Simulation summary

AgMgGaSe3 (space group Cc)
functional: r2SCAN meta-GGA
ρ$_{calc}$: 4.79 g/cc
formation energy with respect to competing phases: 20 meV atom⁻¹
E$_{coh}$: 3.33 eV per atom

ZnCN2 (space group I-42d)
functional: HSE06 hybrid DFT
calculated E$_g$ (direct): 5.30 eV
calculated E$_g$^SOC: 4.90 eV
measured: band gap = 4.32 eV (indirect gap)

trigonal AgTmGeTe$_3$ (space group P3m1, #156)
functional: r²SCAN+rVV10, without spin-orbit coupling, over all directions
CBM effective mass: 0.67 mₑ

FeSO4·4H2O (space group P21/c)
functional: r²SCAN+U+rVV10 shifted to the HSE06 gap
E$_{onset}$ (direct absorption, α = 1/μm): 6.66 eV
calculated excess of the optical onset over the energy gap: 2.30 eV
E$_{onset}$ (direct absorption, α = 10/μm): 7.71 eV
absorption coefficient at 589 nm from direct transitions: 0.00 per μm
maximum theoretical PV efficiency for a 0.5-micrometer-thick absorber (direct absorption only): 0.0 %

monoclinic Ga$_3$Cu$_2$Sr$_2$ (space group C2/m, #12)
functional: r2SCAN meta-GGA
Drude plasma energy ħΩ_p: 4.31 eV
rms Fermi velocity ⟨v_F²⟩^(1/2): 6.23 ×10⁵ m/s
ρ·λ: 18.1 ×10⁻¹⁶ Ω m²
minimum plasma frequency: 3.56 eV
maximum plasma frequency: 4.89 eV
product of bulk resistivity and mean free path (ρ$_{0λ}$) along the optimal axis: 14.6 ×10⁻¹⁶ Ω m²

rhombohedral Ga$_4$ZnAs$_4$S (space group R3m, #160), T = 600 K
functional: r2SCAN meta-GGA
lattice thermal conductivity κ$_L$ of an individual 100 nm crystallite along the a axis: 5.6 W m-1 K-1
intragrain lattice thermal conductivity along b for a grain size of 100 nm: 5.6 W m-1 K-1
c-axis lattice thermal conductivity of a single 100 nm grain: 3.8 W m-1 K-1

monoclinic C$_2$H$_6$Cu (space group P2$_1$/c, #14)
functional: r²SCAN+SOC
DOS within ~0.4 eV of E$_F$: 0.085 states/eV per atom

amorphous Ge17Se48Te35
functional: r²SCAN+rVV10
remark: a learned potential made the glass
density d: 4.80 g/cc

Cs2PaSI5 (space group I4mm)
functional: r²SCAN+rVV10 shifted to the HSE06 gap
refractive index n (λ → ∞): 2.02
high-frequency relative permittivity: 4.07
refractive index n (λ = 589 nm): 2.12
birefringence in the long-wavelength limit: 0.035
birefringence (λ = 589 nm): 0.034
Abbe's number: 12

rhombohedral K$_3$FeS$_3$O$_{12}$ (space group R$\bar{3}$, #148)
functional: r²SCAN+U
energy above the convex hull: 0.0 meV atom⁻¹
ρ$_{calc}$: 2.72 g/cc

monoclinic AgSi$_2$Sb$_2$As (space group Cc, #9)
functional: r2SCAN meta-GGA
DOS within ~0.4 eV of E$_F$: 0.195 states/eV per atom

monoclinic Al$_3$GaN$_4$ (space group Cm, #8)
functional: r2SCAN meta-GGA
frequency of the strongest IR mode: 606 cm⁻¹
infrared intensity I$_{IR}$ of the strongest IR-active phonon: 2137 km/mol
total IR intensity: 8121 km/mol
maximum polar-mode LO frequency ω$_{LO}$: 883 cm⁻¹

tetragonal Ga$_4$GeSb$_2$Se (space group I$\bar{4}$2m, #121)
functional: r²SCAN + spin-orbit coupling
VB split-off energy: 0.50 eV
spin-orbit-induced spin splitting in the valence band: 0.00 meV
valence-band spin-splitting coefficient α: 0.06 eV Å
CB spin splitting: 0.00 meV
SOC-induced spin-splitting parameter α (conduction band): 0.06 eV Å

monoclinic C$_{17}$H$_{19}$NO$_2$S (space group Cc, #9)
functional: r²SCAN+rVV10
minimum H–N interatomic distance: 1.06 Å
minimum C–H interatomic distance: 1.08 Å
minimum C–O interatomic distance: 1.26 Å
smallest carbon–carbon separation d$_{min}$: 1.34 Å
minimum C–S interatomic distance: 1.73 Å

stannite SnBeCu$_2$S$_4$
functional: r2SCAN meta-GGA
ρ$_{calc}$: 4.34 g/cc
formation energy with respect to competing phases: 26 meV atom⁻¹
E$_{coh}$: 3.94 eV per atom

orthorhombic Bi$_3$Y$_2$La (space group Immm, #71)
functional: r²SCAN+rVV10
Fermi-level DOS projected onto La 5d orbitals (per eV per La atom): 0.13
Fermi-level DOS projected onto La 4f orbitals (per eV per La atom): 0.031
Fermi-level DOS projected onto Y 4d orbitals (per eV per Y atom): 0.12
Fermi-level DOS projected onto Bi 6s orbitals (per eV per Bi atom): 0.00
Fermi-level DOS projected onto Bi 6p orbitals (per eV per Bi atom): 0.079